* BiRhS (space group P2_13), p-type conduction: HSE06 + SOC Seebeck coefficient S at T = 600 K and doping concentration 1e+18 cm⁻³ 601 uV/K, Seebeck coefficient S at T = 600 K and doping concentration 1e+19 cm⁻³ 420 uV/K, Seebeck coefficient S at T = 600 K and doping concentration 1e+20 cm⁻³ 230 uV/K, Seebeck coefficient S at T = 600 K and doping concentration 1e+21 cm⁻³ 83 uV/K
* tetragonal WSi2: DFT-r2SCAN (remark: metallic, and in good metals electrons carry most of the heat) κel at 300 K from the Wiedemann–Franz relation 71 W/(m·K), Pugh's ratio B/G 1.13, longitudinal sound velocity vL 7.19 km s⁻¹, shear sound velocity 4.59 km s⁻¹, average speed of sound 5.04 km s⁻¹, Debye temp. 631 K, κL,min 1.6 W/(m·K) [experiment: Debye temperature 625 K (single crystal, from elastic constants, from pulse-echo elastic constants at room temperature)]
* CrFe2Pt (space group P4/mmm): DFT-r2SCAN magnetization M 0.5 μB per atom
* La2CuS4 (space group P2_1/c), p-type conduction: r²SCAN + SOC Seebeck coefficient S at T = 900 K and doping concentration 1e+18 cm⁻³ 706 uV/K, Seebeck coefficient S at T = 900 K and doping concentration 1e+19 cm⁻³ 508 uV/K, Seebeck coefficient S at T = 900 K and doping concentration 1e+20 cm⁻³ 311 uV/K, Seebeck coefficient S at T = 900 K and doping concentration 1e+21 cm⁻³ 123 uV/K
* SrNbO2N (space group Ima2): DFT-r2SCAN average electron effective mass 0.35 m_e
* MgGa2Te2Se2 (space group P1): r²SCAN+rVV10 rms displacement of Te along the a axis at 298 K 0.116 Å, u_rms(Te) along b at 298 K 0.113 Å, Te c-axis RMS displacement at 298 K 0.118 Å, rms displacement of Se along the a axis at 298 K 0.113 Å, u_rms(Se) along b at 298 K 0.117 Å, Se c-axis RMS displacement at 298 K 0.109 Å
* InAl3P2As2 (space group P-4m2), +1% uniaxial strain along [110]: DFT-r2SCAN E(ε) − E(0) 0.565 meV per atom, uniaxial stress σ (positive in tension) 0.812 GPa
* cubic SrZrO3(100) on a TiNiSn(100) substrate, lattice match 2: r²SCAN+rVV10 work of separation 1.75 J/m2, shortest distance across the interface 1.92 Å, interfacial dipole shift -1.40 eV
* ordered BeTe0.5S0.5 (space group I-42d), H interstitial: DFT-HSE06 (−/+) charge transition level above the VBM 1.28 eV, (−/+) charge transition level below the CBM 1.71 eV
* LaPdPtIn (space group P-3m1): DFT-r2SCAN ε″ (interband, 3 eV) 10, ε″ (interband, 5 eV) 8.0
* RbNaCdO2 (space group C2/c), (001) surface, 9.6 Å film: BEEF-vdW surface electron affinity χ 2.5 eV
* Tl6PoO12 (space group R-3): DFT-r2SCAN plasma frequency 0.49 eV, root-mean-square Fermi velocity 2.22 ×10⁵ m/s, bulk resistivity × electron mean free path 816 ×10⁻¹⁶ Ω m², plasma frequency along the direction where it is lowest 0.47 eV, largest intraband plasma frequency 0.50 eV, resistivity × MFP along the best axis 751 ×10⁻¹⁶ Ω m²
* ordered In0.75Ga0.25Se (space group Pm), nanosheet, 1 layer thick: r²SCAN+D3(BJ) (remark: doubtful) surface electron affinity χ 4.3 eV
* Na2Cu2Si4O11 (space group P-1): DFT-r2SCAN rms displacement of Si along the a axis at 298 K 0.071 Å, u_rms(Si) along b at 298 K 0.075 Å, Si c-axis RMS displacement at 298 K 0.086 Å, rms displacement of O along the a axis at 298 K 0.096 Å, u_rms(O) along b at 298 K 0.101 Å, O c-axis RMS displacement at 298 K 0.114 Å
* Al3O3N (space group R-3m), at 300 K: DFT-r2SCAN phonon frequency below which 50% of the heat is carried for a grain size of 100 nm 193 cm⁻¹, phonon frequency below which 90% of the heat is carried for a grain size of 100 nm 425 cm⁻¹
* CaPdP2O7 (space group Imma), interstitial Pd: r²SCAN with HSE06 band edges (remark: further charges may be stable) (0/+) charge transition level above the VBM 1.01 eV, (0/+) charge transition level below the CBM 1.36 eV
* P4/mmm FePt(100) on P63mc InN(10-10): r²SCAN+rVV10 (remark: this method failed a lab check: work of separation) work of separation 2.75 J/m2
* Hf2Sb3Te (space group Cm): r²SCAN+rVV10 interband ε2 averaged over 800–2500 nm 19
* KAs(010) on a NaLuS2(0001) substrate, lattice match 2: r²SCAN+rVV10 work of separation 0.574 J/m2, shortest distance across the interface 2.81 Å, interfacial dipole shift 1.31 eV
* C10H8Cl2Cu2N2 (space group P-1): r²SCAN+rVV10 hole effective mass at 6° from [11−1] 45 m_e
* amorphous Te-Se-Ge-Sb (28 at.% Se, 20 at.% Ge and 15 at.% Sb, balance Te): r²SCAN+rVV10 (remark: a learned potential made the glass; this method failed its lab check; its conductivities tend to be low) Allen-Feldman thermal conductivity at 600 K 0.138 W/(m·K)
* Ba2YWO6 (space group C2/m): r²SCAN+U m*_DOS (electrons) 1.9 m_e, NC (300 K) 6.3e+19 cm^-3, energy difference from the first conduction band to the next with the same spin 0.11 eV, effective mass of holes 4.2 m_e, hole DOS effective mass 7.1 m_e, effective DOS Nv (T = 300 K) 4.7e+20 cm^-3
* Hg2PaCl5 (space group I4/mmm): r²SCAN+rVV10 Hg 5d PDOS at EF (states/eV/Hg atom) 0.004, Pa 6d PDOS at EF (states/eV/Pa atom) 0.002, Pa 5f PDOS at EF (states/eV/Pa atom) 4.85, Cl 3p PDOS at EF (states/eV/Cl atom) 0.001
* Hf2N2Te (space group P-3m1): DFT-r2SCAN atomic volume 16 Å^3/atom
* LaCuSn (space group P6_3/mmc): DFT-r2SCAN ρ(300 K) 33 uOhm cm
* MgCrSi (space group P4/nmm), double counting: fixed, bands: r2scan, kelvin: 600: r²SCAN+DMFT at 600 K with a fixed double counting, paramagnetic DMFT gap in the paramagnetic phase 0.0 eV, max. long-lived local moment mz (DMFT, PM phase) 0.68 μB, largest DMFT instantaneous on-site magnetic moment (z component) 2.01 μB
* Sr3In2(PO4)4 (space group P2_1/c): DFT-r2SCAN incompressibility 45 GPa
* Cu2BeSiSe4 (space group I-42m): DFT-r2SCAN rms atomic displacement of copper per Cartesian direction at 298 K 0.119 Å, rms atomic displacement of beryllium per Cartesian direction at 298 K 0.105 Å, rms atomic displacement of silicon per Cartesian direction at 298 K 0.085 Å, rms atomic displacement of selenium per Cartesian direction at 298 K 0.089 Å
* Sc3PdPt2In3 (space group P-62m), (11-20) facet, top layer Sc, then PdPt2: DFT-r2SCAN electron work function 3.9 eV
* HoFeGe2 (space group P21/m): DFT-r2SCAN plasma frequency 2.88 eV, root-mean-square Fermi velocity 3.49 ×10⁵ m/s, bulk resistivity × electron mean free path 22.0 ×10⁻¹⁶ Ω m², plasma frequency along the direction where it is lowest 1.86 eV, largest intraband plasma frequency 3.88 eV, resistivity × MFP along the best axis 12.2 ×10⁻¹⁶ Ω m²
* Sr6CaSn(BO3)6 (space group R-3): DFT-r2SCAN elastic stiffness constant C11 122 GPa, elastic stiffness constant C12 39.1 GPa, elastic stiffness constant C13 59.8 GPa, elastic stiffness constant C33 181 GPa, elastic stiffness constant C44 47.0 GPa, elastic stiffness constant C14 -1.3 GPa
* VMnIn2 (space group F-43m): DFT-r2SCAN ρ 7.045 g/cm^3, average nearest-neighbour interatomic distance 2.950 Å, a-axis length 6.814 Å, ⟨dNN⟩ (In site, 8-fold coordination) 2.950 Å